Q: What does HSE06 give for a S(P) center (site 2 of 2) in CsP2H3O6 (space group P-1) (1 of 4 replaced) (remark: doubtful)?
A: The theoretical widest gap near the Fermi level is 2.419 eV.

Q: What does HSE06 give for a neutral Se(Pb) center (site 2 of 3) in SnPb3SSe3 (space group R3m) (32-atom simulation cell)?
A: The theoretical widest gap near the Fermi level is 0.731 eV and the theoretical gap between filled and empty levels is 0.731 eV.

Q: What does LDA give for a neutral V(Te) center (site 3 of 5) in Bi3SbSTe5 (space group Cm) (30-atom simulation cell)?
A: The theoretical widest gap near the Fermi level is 0.210 eV and the theoretical gap between filled and empty levels is 0.210 eV.

Experimentally, undoped WO3 (P21/c) has a band gap of 2.6 eV (bulk).
Task: estimate the HSE06 result for a Sc(W) center in WO3 (space group P-42_1m) (1 of 8 replaced) (remark: doubtful).
Answer: theoretical widest gap near the Fermi level 2.124 eV

As measured, undoped CuAlS2 (chalcopyrite, I-42d) has a band gap of 3.5 eV.
Q: What does r²SCAN0 give for W substituting for Al in chalcopyrite CuAlS2 (space group I-42d) (1 in 8) (remark: doubtful)?
A: The theoretical widest gap near the Fermi level is 2.143 eV.

In the lab, MgO2 (Pa-3) shows an optical gap of 4.41 eV (nanostructure, UV-Vis absorption).
Q: What does mBJ give for a Lu(Mg) center in pyrite-type MgO2 (1 of 16 replaced)?
A: The theoretical widest gap near the Fermi level is 4.798 eV and the theoretical gap between filled and empty levels is 0.000 eV.

Q: What does PBE0 give for Ga3InP3As (space group Cm)?
A: The theoretical widest gap near the Fermi level is 2.506 eV and the theoretical gap between filled and empty levels is 2.506 eV.

Q: What does PBEsol give for a neutral Br interstitial in Fr4ClBr3 (space group Pm-3m) (32-atom cell)?
A: The theoretical widest gap near the Fermi level is 3.242 eV and the theoretical gap between filled and empty levels is 0.000 eV.

Q: What does PBE0 give for a Si(As) center in BiAsSe3 (space group R3m) (1 of 7 replaced) (remark: doubtful: the cells may differ in a second way, such as a distortion that only some of them made, so their differences needn't come from the stated change)?
A: The theoretical widest gap near the Fermi level is 1.304 eV and the theoretical gap between filled and empty levels is 1.304 eV.

Q: What does PBEsol give for an As(S) center in SnPbLi2S2Se2 (space group C2) (1 of 8 replaced)?
A: The theoretical widest gap near the Fermi level is 0.992 eV and the theoretical gap between filled and empty levels is 0.127 eV.

Q: What does HSE06 give for GeSi5 (space group P2/c)?
A: The theoretical widest gap near the Fermi level is 1.075 eV and the theoretical gap between filled and empty levels is 1.075 eV.

Q: What does PBEsol give for a neutral V(Cd) center in CdLaCsTe3 (space group Cmcm) (36-atom simulation cell)?
A: The theoretical widest gap near the Fermi level is 0.850 eV and the theoretical gap between filled and empty levels is 0.850 eV.

Q: What does MS2 give for a neutral P(Ga) center (site 4 of 5) in AlGa5P5As (space group P1) (24-atom simulation cell)?
A: The theoretical widest gap near the Fermi level is 0.489 eV and the theoretical gap between filled and empty levels is 0.000 eV.

Q: What does r²SCAN give for a neutral V(As) center (site 4 of 4) in Ga7P3As4 (space group Imm2) (28-atom simulation cell)?
A: The theoretical widest gap near the Fermi level is 0.246 eV and the theoretical gap between filled and empty levels is 0.000 eV.

Q: What does HSE06 give for a Se(S) center (site 1 of 4) in GaIn3S4 (space group P2/m) (1 of 16 replaced)?
A: The theoretical widest gap near the Fermi level is 2.314 eV and the theoretical gap between filled and empty levels is 2.314 eV.

Task: estimate the MN12-SX result for cubic perovskite SrSiO3.
Answer: theoretical widest gap near the Fermi level 5.493 eV and theoretical gap between filled and empty levels 5.493 eV

Task: estimate the r²SCAN0 result for a neutral As(P) center (next to 1 Al and 3 Ga) in Al3Ga5P2As6 (space group Pm) (32-atom simulation cell).
Answer: theoretical widest gap near the Fermi level 2.790 eV and theoretical gap between filled and empty levels 2.790 eV

Q: What does AK13 give for GaAlSeS (space group P3m1)?
A: The theoretical widest gap near the Fermi level is 2.658 eV and the theoretical gap between filled and empty levels is 2.658 eV.

Task: estimate the HSE06 result for Cr3Ag3Rb6Se2Cl16 (space group P1) (middle pair) (remark: doubtful: the run may have ended in a false, metastable or unconverged electronic or spin state).
Answer: theoretical widest gap near the Fermi level 0.976 eV, theoretical gap between filled and empty levels 0.976 eV and net spin moment of the cell 9 μB

Q: What does GW (G0W0 from r²SCAN) give for an I(Cl) center in AuCl (space group I4_1/amd) (I doping level: 25%)?
A: The theoretical widest gap near the Fermi level is 3.826 eV and the theoretical gap between filled and empty levels is 3.826 eV.

Task: estimate the HSE06 result for potassium replacing rubidium in tetragonal RbNaTa2O6 (space group P4/mmm, #123) (sublattice concentration 1/4).
Answer: theoretical widest gap near the Fermi level 3.535 eV and theoretical gap between filled and empty levels 3.535 eV

Task: estimate the r²SCAN result for a Ga(Al) center (site 1 of 4) in Al4In2As3Sb3 (space group Cm) (Ga doping level: 4.17%).
Answer: theoretical widest gap near the Fermi level 0.724 eV and theoretical gap between filled and empty levels 0.724 eV

Task: estimate the HSE06 result for a Cl(S) center in SnCu2BeS4 (space group I-42m) (1 of 16 replaced).
Answer: theoretical widest gap near the Fermi level 0.271 eV and theoretical gap between filled and empty levels 0.000 eV

Q: What does HSE06 give for a Ga(Cd) center in Cd3BeTe4 (space group P-43m) (1 of 12 replaced)?
A: The theoretical widest gap near the Fermi level is 1.506 eV and the theoretical gap between filled and empty levels is 0.000 eV.